DFT results

formula; symmetry; theory; remark; highest spin magnetic moment among all atomic sites [Bohr magnetons]; observed
CsCoO2; P4/nmm; DFT-r2SCAN; not the ground state; 2.797; CsCoO2 (Cmce): ordered moment = 2.628 μB (for Co, 300 K, neutron powder diffraction)